Calculated properties

r²SCAN predicts that the Mg-In compound Mg5In in #8 has a reflectance (450 nm) of 90 %, a reflectance (550 nm) of 89 %, a reflectance (633 nm) of 89 % and a reflectance (650 nm) of 89 %. r²SCAN predicts that marcasite-type OsTe2 has a volume of 23.2 Å³/atom. Experiment gives OsTe2 (Pa-3) a volume of 21.81 Å³/atom (diffraction). r²SCAN gives the Ca-Mg-Au-Al compound Ca2MgAu4Al3 in #115 a plasma frequency of 5.16 eV, a rms Fermi velocity of 6.53 ×10⁵ m/s, a resistivity times mean free path of 12.7 ×10⁻¹⁶ Ω m², a lowest plasma frequency of 4.15 eV, a highest plasma frequency of 5.59 eV and a resistivity times mean free path along best axis of 10.8 ×10⁻¹⁶ Ω m². r2SCAN+U gives Sr5Fe5O14 in Pmmm a shear modulus of 86.4 GPa, a Young's modulus of 218 GPa, a Poisson ratio of 0.26, a density of 5.43 g/cm³, a hydrostatic bulk modulus of 151 GPa and a universal anisotropy index of 0.05.